Calculated properties

Task: estimate the r²SCAN+SOC result for p-type transport in Ca$_2$Ga$_2$S$_3$Se$_2$ [P$\bar{3}$m1].
Answer: maximum PF/τ at 300 K 5.5 ×10¹⁰ W/(m K² s), maximum PF/τ at 600 K 13 ×10¹⁰ W/(m K² s) and maximum PF/τ at 900 K 19 ×10¹⁰ W/(m K² s)

Task: estimate the HSE06 hybrid DFT result for Ca$_2$PdPt$_3$Sb$_4$ [P$\bar{4}$m2].
Answer: theoretical band gap including spin-orbit coupling 0.00 eV

Task: estimate the r2SCAN meta-GGA result for a chemically disordered alloy of LaSc$_{0.5}$Rh$_{0.5}$O$_3$ [Pnma].
Answer: ΔE$_f$ -3.1 eV atom⁻¹

Q: What does DD-RSH-CAM give for the N$_{Se}$ defect in CdMg$_2$Se$_4$Zn [I$\bar{4}$2m]?
A: The (2+/+) double donor level above the valence band is 0.33 eV, the (2+/+) double donor level below the conduction band is 3.13 eV, the (+/-) transition level above the valence band is 1.05 eV and the (+/-) transition level below the conduction band is 2.41 eV.

Q: What does r²SCAN+rVV10 give for the Cu$_{Sn}$ defect in Ge$_5$SeSnTe$_5$ [Pm] (on 1 of 4 sublattice sites)?
A: The theoretical max. energy gap near E$_F$ is 0.522 eV and the theoretical energy of the lowest unoccupied state relative to the highest occupied state is 0.000 eV.

Q: What does r2SCAN meta-GGA give for Mn$_8$MoZr$_3$ [P1]?
A: The Mn–Mn nearest-neighbor distance is 2.47 angstrom, the first-neighbor distance r(Mo–Mn) is 2.83 angstrom and the first-neighbor distance r(Zr–Mn) is 2.88 angstrom.

Task: estimate the HSE06 hybrid DFT result for Cr$_5$Se$_6$ [P$\bar{3}$1c].
Answer: theoretical band-gap energy 0.0 eV

Task: estimate the r²SCAN+SOC result for SrLaAg2Ge2 [P-3m1].
Answer: density of states N(E) averaged over approximately E$_F$ ± 0.2 eV 0.563 states/eV per atom

Task: estimate the r²SCAN+U+rVV10 result for BaCl$_4$HgMn [P2$_1$/m].
Answer: magnitude of the Mn quadrupole coupling constant 44.0 MHz and maximum manganese nuclear quadrupole resonance (NQR) frequency 12.8 MHz

Q: What does HSE06 hybrid DFT give for the V$_{Mg}$ defect in olivine-type GeMg$_2$Se$_4$ (on the 4c site with fractional coordinates (0.23, 0.25, 0.5)) (remark: further charges may be stable)?
A: The (2+/0) transition level above the valence band is 0.34 eV, the (2+/0) transition level below the conduction band is 2.08 eV, the (0/2-) transition level above the valence band is 0.93 eV and the (0/2-) transition level below the conduction band is 1.50 eV.

Task: estimate the r2SCAN meta-GGA result for VMo2Si [P42/mmc].
Answer: magnitude of the Mo quadrupole coupling constant 3.56 MHz, maximum molybdenum nuclear quadrupole resonance (NQR) frequency 1.04 MHz, EFG V$_{zz}$ (Si) -0.82 ×10²¹ V/m² and η$_Q$(Si) 0.39

Task: estimate the SOGGA result for the (100) facet of AsPSr$_2$Zn [P2$_1$/m] (21.1 Å thin film).
Answer: CBM depth below vacuum 2.5 eV

Task: estimate the r2SCAN meta-GGA result for Y8Ni2S [C2/m].
Answer: C$_{44}$ 35.4 GPa, C$_{55}$ 22.0 GPa, C$_{66}$ 24.7 GPa, C$_{15}$ -2.6 GPa, C$_{25}$ -4.1 GPa and C$_{35}$ 2.1 GPa

Q: What does r2SCAN meta-GGA give for cubic MgMn$_2$O$_4$?
A: The average volume per atom is 11 Å3/atom.
As measured, MgMn2O4 (I41/amd) has a volume of 10.88 Å³/atom (diffraction).

Task: estimate the r2SCAN meta-GGA result for CMgPdRh$_2$ [P4/mmm].
Answer: N(E$_F$) 0.16 per eV per atom

Task: estimate the r²SCAN+rVV10 result for AgSeY$_2$ [R$\bar{3}$m].
Answer: imaginary part of the dielectric constant due to interband transitions at 0.5 eV 53, imaginary part of the dielectric constant due to interband transitions at 0.75 eV 43, imaginary part of the dielectric constant due to interband transitions at 1 eV 27, imaginary part of the dielectric constant due to interband transitions at 1.25 eV 13, imaginary part of the dielectric constant due to interband transitions at 1.5 eV 5.8 and imaginary part of the dielectric constant due to interband transitions at 2 eV 6.1